Values from experiment

Lu3Ge13Rh4 (Pm-3n, 40 atoms per cell, diffraction) by measurement -> cell volume 700.7 Å³
CrFeAs (P-62m, 9 atoms per cell, powder) by measurement -> cell volume 116.6 Å³
GdP4H4NO12 (C2/c, Z = 4, 293 K, diffraction) by measurement -> cell volume 975.7 Å³
Y2SiO5 (C2/c, Z = 8, diffraction) by measurement -> cell volume 852.7 Å³
BaFeF5 (P21/c, Z = 8, diffraction) by measurement -> cell volume 856.9 Å³
Tb3Ga5O12 (garnet, Ia-3d, Z = 8) by measurement -> cell volume 1879 Å³
BaZrSi3O9 (benitoite structure, P-6c2, Z = 2, X-ray powder diffraction) by measurement -> cell volume 394.4 Å³
SrNb2Bi2O9 (Cmc21, Z = 4, diffraction) by measurement -> cell volume 757.9 Å³
C4H5NO (P-1, Z = 4, 100 K, diffraction) by measurement -> cell volume 419.9 Å³
Ca3Mn2O7 (Ruddlesden-Popper n=2, polar orthorhombic A2_1am, Cmc21, Z = 4, ceramic, 207 K, A2_1am setting, powder XRD) by measurement -> cell volume 531.7 Å³
MnPtF6 (LiSbF6 type, R-3, hexagonal axes, 24 atoms per cell, powder) by measurement -> cell volume 319.3 Å³
C7H4Se (P21/c, 48 atoms per cell, 298 K, diffraction) by measurement -> cell volume 579.3 Å³
NaBrO3 (P213, Z = 4, diffraction) by measurement -> cell volume 301.7 Å³
Ba2ZnTeO6 (R-3m, hexagonal axes, 60 atoms per cell, powder, 295 K, X-ray diffraction) by measurement -> cell volume 842.7 Å³
TlIO3 (trigonal, R3m, hexagonal axes, 15 atoms per cell) by measurement -> cell volume 276.3 Å³
Ag (fcc, Fm-3m, 4 atoms per cell, 293 K) by measurement -> cell volume 67.82 Å³
SiH12C4O3 (P21/c, Z = 4, 100 K, diffraction) by measurement -> cell volume 726.1 Å³
Be2BO3F (R-3c, hexagonal axes, Z = 6, 153 K, diffraction) by measurement -> cell volume 426.6 Å³
C15H17 (P-1, Z = 2, 296 K, diffraction) by measurement -> cell volume 591.7 Å³
Li2Mn3ZnO8 (P213, 56 atoms per cell, diffraction) by measurement -> cell volume 549.8 Å³
Au3Ho3Sb4 (Au3Y3Sb4 type, I-43d, Z = 4) by measurement -> cell volume 937.7 Å³
SiO2 (high cristobalite, Fd-3m, Z = 8, 1573 K) by measurement -> cell volume 365.5 Å³
LiThF5 (tetragonal, I41/a, 112 atoms per cell) by measurement -> cell volume 1525 Å³
SrEr2O4 (CaFe2O4-type orthorhombic, Pnma, 28 atoms per cell, 15 K, Pnam setting, neutron powder diffraction) by measurement -> cell volume 401.8 Å³
Mg3Ce (DO_3, Fm-3m, Z = 4) by measurement -> cell volume 400.3 Å³
Ta2Al (Nb2Al type, P42/mnm, 30 atoms per cell) by measurement -> cell volume 505.4 Å³
KPH3O4F (P21/c, Z = 4, 292 K, diffraction) by measurement -> cell volume 461.3 Å³
C5H4O (P21, Z = 4, 200 K, diffraction) by measurement -> cell volume 388.1 Å³
SrFBr (PbFCl type, P4/nmm, 6 atoms per cell) by measurement -> cell volume 130.5 Å³
V2H5C3N2O2F5 (P21, 76 atoms per cell, 93 K, diffraction) by measurement -> cell volume 808.3 Å³
FeSi (P213, 8 atoms per cell) by measurement -> cell volume 90.04 Å³
NpN2 (Fm-3m, Z = 4, 298 K, diffraction) by measurement -> cell volume 150.9 Å³